When In2AlSbAs2 (space group Cm) is calculated with M06-SX, the volume is 28.1 Å³ per atom.
When monoclinic ZrTi5 (space group C2/c) is calculated with r²SCAN, the volume is 18.2 Å³ per atom.
We ran r²SCAN on tetragonal Pd5Pt4Al4 (space group I4/m) and found that its volume is 14.5 Å³ per atom.
When orthorhombic TbCoSi (space group Pnma) is calculated with r²SCAN, the volume is 16.7 Å³ per atom.
We ran EAM (force field) on Pt2NiCu9 (space group Cmmm) (+3% biaxial strain in the (001) plane) and found that its volume is 11.9 Å³ per atom.
We ran r²SCAN on hexagonal lanthanum chloride (space group P6_3/mmc) and found that its volume is 24.5 Å³ per atom.
We ran PET-OMAD-S (machine-learned potential) on Mg7ZnGe4 (space group P-43m) and found that its volume is 20.9 Å³ per atom.
We ran HSE06 on tetragonal BaCuPS4 (space group I-4) and found that its volume is 26.8 Å³ per atom.
When trigonal Cs3TlCd2Br8 (space group P-3m1) is calculated with r2SCAN+rVV10, the volume is 40.4 Å³ per atom.
When 1T-TiS2 (space group P-3m1) is calculated with PBEsol, the volume is 18.3 Å³ per atom. Experiment gives it a volume of 18.96 Å³/atom (diffraction).
When rhombohedral AlGaSb2 (space group R3m) (4/4 superlattice) is calculated with LDA, the volume is 28.1 Å³ per atom.
When orthorhombic BaGa2B2O7 (space group Cmcm) is calculated with r²SCAN, the volume is 12.4 Å³ per atom. Experimentally, it has a volume of 12.36 Å³/atom (diffraction).
When orthorhombic TlSbO4 (space group Cmmm) is calculated with r²SCAN, the volume is 13.2 Å³ per atom.
When rhombohedral Sc2MgPt4Ga (space group R-3m) is calculated with r²SCAN, the volume is 16.4 Å³ per atom.
When rhombohedral Mn2SiC (space group R-3m) is calculated with r²SCAN, the volume is 10.5 Å³ per atom.
When Li3Ga (space group Fm-3m) (-3.6% biaxial strain in the (110) plane) is calculated with LDA, the volume is 14.0 Å³ per atom.
When SrHfS3 (space group C2/m) is calculated with r²SCAN, the volume is 24.4 Å³ per atom.
We ran PET-OMAD-S (machine-learned potential) on hexagonal Ti2S (space group P6_3/mmc) and found that its volume is 15.5 Å³ per atom. As measured, Ti2S (Pnnm) has a volume of 14.72 Å³/atom (diffraction).
When Ba3Sr4 (space group C2/m) is calculated with r²SCAN, the volume is 61.1 Å³ per atom.
We ran HSE06+D3 on orthorhombic BaAl2Te4 (space group Cccm) and found that its volume is 33.0 Å³ per atom. In the lab, BaAl2Te4 (P4/nbm) shows a volume of 34.77 Å³/atom (diffraction).
When Bi2GeTeO8 (space group P2/c) is calculated with r²SCAN, the volume is 12.3 Å³ per atom.
When tetragonal Ca2PtCu3Sn4 (space group P-4m2) is calculated with r²SCAN, the volume is 21.4 Å³ per atom.
When La8Ir5Pt (space group I-4) is calculated with r²SCAN, the volume is 26.2 Å³ per atom.
When tetragonal LaCuGe2Si (space group I4mm) is calculated with r²SCAN, the volume is 19.0 Å³ per atom.
We ran r2SCAN+U on triclinic Cs2TlV3F12 (space group P-1) and found that its volume is 17.2 Å³ per atom.
We ran SCAN on hexagonal K3SmGa3B12S12I (space group P6_322) and found that its volume is 20.9 Å³ per atom. In experiments on it, the volume is 21.05 Å³/atom (293 K, diffraction).
We ran PBEsol on cubic CuAlGe (space group F-43m) and found that its volume is 15.8 Å³ per atom.
When monoclinic Y6Zn2S3 (space group C2/m) is calculated with r²SCAN, the volume is 24.3 Å³ per atom.
When monoclinic Na4TlF5 (space group C2/m) is calculated with r²SCAN, the volume is 14.2 Å³ per atom.
When hexagonal Ni3Sb (space group P6_3/mmc) (under an applied pressure of 5 GPa) is calculated with r²SCAN, the volume is 12.2 Å³ per atom. Measurements on Ni3Sb (Pmmn) at ambient pressure find a volume of 13.02 Å³/atom (diffraction).
When Sc3GeN (space group Pm-3m) (at 3 GPa) is calculated with PET-OMat-S (machine-learned potential), the volume is 16.3 Å³ per atom.
When MgZn3S4 (space group Cm) is calculated with HSE06, the volume is 20.7 Å³ per atom.